hcp Co [P63/mmc] | PBE+D3 | cell volume per atom 11 Å^3/atom [expt.: volume 11.07 Å³/atom (diffraction)]
tetragonal Cu2Ag7 [I4/mmm] | r²SCAN | unscreened Drude plasma energy 8.75 eV | smallest principal value of unscreened ħω_p 8.43 eV | −Re(ε)/Im(ε) at a wavelength of 633 nm 9.8 | solar absorptance of an opaque sample 12 % | T_vis of a 10 nm film 58 % | spectral width of the hyperbolic regime 0.00 eV